Simulation summary

[rSCAN] wurtzite BP, +6.75% [1-100]/[11-20] shear strain: theoretical smallest direct gap = 1.955 eV [observed: BP (F-43m): smallest direct gap = 4.25 eV (film, photo- and electroreflectance)]
[r²SCAN] amorphous Si0.7B0.19Zr0.11OxNy (N/(N+O) = 0.12) (remark: a learned potential made the glass): static dielectric constant = 4.997